Computed values

Experimentally, SnMnSr (P4/nmm) has a volume of 27.89 Å³/atom (diffraction). DFT-PBEsol gives SnMnSr in P4/nmm, No. 129 (remark: not the ground state) an average volume per atom of 26.5 Å^3/atom.